First-principles data

r2SCAN with the coupling to phonons gives LaCuSb₂ in P4/nmm a r2SCAN Sommerfeld coefficient of 5.78 mJ/(mol K²). In the lab, it shows a Sommerfeld coefficient of 4.64 mJ/(mol K²) (by relaxation calorimetry, on a single crystal).

r2SCAN with the coupling to phonons gives TiFe in Pm-3m a r2SCAN Sommerfeld coefficient of 0.97 mJ/(mol K²). Experiment gives it a Sommerfeld coefficient of 0.18 mJ/(mol K²) (CsCl type, annealed).